intermetallic Nb2AuSn (I4/mmm, tetragonal) was studied in PBEsol+SOC, where its Drude plasma energy equals 4.4 eV, its ⟨v_F²⟩^(1/2) equals 0.61 ×10⁶ m/s, its electron–phonon coupling-weighted log-average phonon energy ħω_log equals 15 meV, its λ-weighted rms phonon frequency √⟨ω²⟩ equals 18 meV, its λ⟨ω²⟩ equals 83 meV² and its energy below which phonons contribute 50% of the EPC constant λ equals 15 meV.
Within r2SCAN, zinc-blende aluminium nitride is found to have a V/N of 10.4 Å^3/atom. Experimentally, AlN (P63mc) has a volume of 10.43 Å³/atom (diffraction).
Within r²SCAN+rVV10, Ag2CuSiTe4 (I-4, tetragonal) is found to have an imaginary part of the dielectric constant due to interband transitions at 0.5 eV of 20, an imaginary part of the dielectric constant due to interband transitions at 0.75 eV of 9.3, an imaginary part of the dielectric constant due to interband transitions at 1 eV of 4.7, an imaginary part of the dielectric constant due to interband transitions at 1.25 eV of 2.8, an imaginary part of the dielectric constant due to interband transitions at 1.5 eV of 1.3 and an imaginary part of the dielectric constant due to interband transitions at 2 eV of 3.9.
aluminum chromium vanadium oxide (AlCr2VO6) (R3, rhombohedral) was studied in r²SCAN+U, where its average self-force constant of Al equals 288 N/m, its average self-force constant of Cr equals 367 N/m, its average self-force constant of V equals 316 N/m and its average self-force constant of O equals 251 N/m.
a Cmcm ZrSi2(010)/I-42d ZnGeAs2(100) stack was studied in r²SCAN+rVV10 (remark: this method failed a lab check: work of separation), where its separation work equals 2.15 J/m².
Within r2SCAN, TaPd8 (I4/mmm) is found to have an E_f of -0.34 eV/atom.
Within WC, intermetallic WRu2Ag (Ama2, orthorhombic) is found to have a calculated E_g of 0.00 eV.
Within r2SCAN, a freestanding sheet of tungsten molybdenum sulfide (WMoS4) is found to have a VBM depth below vacuum of 5.99 eV.
bismuth selenide (Bi8Se9) (R-3m, rhombohedral) was studied in r²SCAN+SOC (remark: The undoped crystal's own electrons and holes change the coefficient by 10 μV/K or more up to 10²⁰ per cm³ at 300 K, up to 10²⁰ at 600 K and up to 10²⁰ at 900 K, and the second set's often at heavier doping and lower temperature too. Those values, of which some even have their sign reversed, hang on the overlap, and on giving electrons and holes the same relaxation time. r2SCAN can close a real gap. HSE06 gives these bands no gap), where its intrinsic carrier conc. (T = 300 K) equals 8e+19 cm^-3, its intrinsic carrier conc. (T = 600 K) equals 1.2e+20 cm^-3 and its intrinsic carrier conc. (T = 900 K) equals 1.6e+20 cm^-3.
Within r²SCAN+rVV10 shifted to the HSE06 gap, sodium strontium niobium selenide (Na3Sr2NbSe6) (C2/m, monoclinic) is found to have a refractive index at 12° from [001] at a wavelength of 589 nm of 2.91, an index of refraction along b at a wavelength of 589 nm of 3.35 and a refractive index n at 33° from [100] (λ = 589 nm) of 3.40.
LaYO2(O2) (Cm, monoclinic) was studied in r2SCAN (remark: signs depend on the cell's orientation), where its d31 coefficient for second-harmonic generation equals -3.13 pm/V, its d11 coefficient for second-harmonic generation equals 2.83 pm/V, its d13 coefficient for second-harmonic generation equals 2.69 pm/V, its d33 coefficient for second-harmonic generation equals -2.65 pm/V, its d32 coefficient for second-harmonic generation equals 0.79 pm/V and its d12 coefficient for second-harmonic generation equals 0.40 pm/V.
Within HSE06+SOC, calcium titanium nitride (CaTiN2) (Pmmn, orthorhombic) is found to have an intrinsic thermopower at 900 K with a scattering rate proportional to the density of states of -480 uV/K.
Within r²SCAN+rVV10, sodium actinium sulfide (NaAcS2) (I4_1/amd, tetragonal) (at T = 300 K) is found to have a median MFP of heat-carrying phonons of 48 nm, a median group velocity of heat-carrying phonons of 1.9 km s⁻¹ and a median lifetime of heat-carrying phonons of 17 ps.
Within r²SCAN+U, potassium lead nickel oxide (K2PbNiO4) (C2, monoclinic) is found to have an energy above the convex hull of 97 meV/atom, a ρ of 5.17 g/cm3 and a SOC-corrected formation energy of -1.295 eV/atom.
Within r²SCAN+U, zinc manganese oxide (ZnMn11O16) (C222, orthorhombic) is found to have a modulus of rigidity of 52.7 GPa, a modulus of elasticity in tension of 141 GPa, a Poisson coefficient of 0.34, a ρ of 4.90 g/cm3, a bulk modulus of 143 GPa and a universal anisotropy of 0.93.
Within r2SCAN, cobalt aluminum silicide (Co6Al5Si) (Cmmm, orthorhombic) is found to have a stiffness coefficient c11 of 385 GPa, a stiffness coefficient c12 of 60.4 GPa, a stiffness coefficient c13 of 121 GPa, a stiffness coefficient c22 of 383 GPa, a stiffness coefficient c23 of 120 GPa and a stiffness coefficient c33 of 368 GPa.
Within r2SCAN, distrontium rhodate (I4_1/acd, tetragonal) is found to have a net spin moment of 0.14 Bohr magnetons per atom.
Within HSE06, the Ni_Cu defect (next to 8 Au and 4 Zn) in intermetallic Au4Cu3Zn (C2/m, monoclinic) (1/12 substitution) is found to have a ΔE_sub of 0.36 eV.
Ta2SiH (I4/mcm, tetragonal) was studied in r2SCAN, where its V/N equals 12.4 Å^3/atom.
RbAu2F7 (C2/c) was studied in r2SCAN, where its energy above the convex hull equals 2 meV/atom, its cohesive energy of the solid equals 3.01 eV/atom, its ρ equals 5.82 g/cm3 and its SOC-corrected formation energy equals -1.654 eV/atom.
Within r2SCAN, calcium hafnium zirconium phosphide (Ca3Hf2ZrP6) (C2/m, monoclinic) is found to have an absorption cross section per unit volume of a small sphere in water from 400 to 700 nm of 17 μm²/μm³ and an absorption cross section per unit volume of a small sphere in water from 700 to 1350 nm of 3.6 μm²/μm³.
Within r2SCAN, Ni3Te2 (R32) is found to have a width of the hyperbolic region of 0.00 eV and an average imaginary part of the interband relative permittivity (800–2500 nm) of 41.
Cd3Zn2TeSe4 (Imm2, orthorhombic) was studied in HSE06+SOC, where its intrinsic carrier conc. (T = 900 K) equals 1.1e+16 cm^-3.
Ga on Si's site next to Ga on Si's site in α-quartz SiO2 (P3221) was studied in HSE06 (remark: the host may rearrange around Ga_Si–Ga_Si(+1)), where its complex binding energy ((Ga_Si-Ga_Si)• formed from Ga_Si× + Ga_Si•, positive if bound) equals 0.96 eV.
Within r2SCAN, Ir2ZrIn (Pmmm) is found to have a (ρλ)_max (worst transport axis) of 76.7 ×10⁻¹⁶ Ω m².
Within r2SCAN, intermetallic Nb2W3Mo2 (R-3m, rhombohedral) is found to have a N(E_F) of 0.43 per eV per atom.
Within r²SCAN+U, a random substitutional alloy of Cr0.125Ni0.875O (Fm-3m, cubic) is found to have an average magnitude of the local Cr spin moment (atomic spheres) of 3.03 μ_B and an average magnitude of the local Ni spin moment (atomic spheres) of 1.64 μ_B.
lithium cadmium indium selenide (LiCdInSe3) (Cm, monoclinic) was studied in HSE06, where its distance from cadmium to the closest atom in its first coordination shell equals 2.620 Å and its maximum first-shell Cd–neighbour separation r_max equals 2.704 Å.
Within r2SCAN, the c-BN(001)/YCu2 interface is found to have an energy per unit interface area of 3.07 J/m².
Within r²SCAN+rVV10, a Pm-3m LaAlO3(110)/Fm-3m ZrO2(110) stack is found to have a separation work of 1.97 J/m², a shortest distance across the interface of 2.10 Å and an interface dipole (ID) of 0.58 eV.
magnesium cadmium mercury selenide (MgCd2Hg2Se5) (I-4m2, tetragonal) was studied in HSE06, where its E_f equals -0.71 eV/atom.
Within r2SCAN, barium lanthanum cobalt oxide (Ba2LaCoO6) (Fm-3m, cubic) (+2% isotropic strain within the (001) plane) is found to have an electronic DOS in a window of about ±0.2 eV centered on the Fermi energy of 0.557 states/eV per atom, a degree of spin polarisation around E_F of -99.98 %, a maximum spin magnetic moment on a single atom of 1.497 μ_B and an average in-plane stress (tensile positive) of 5.324 GPa.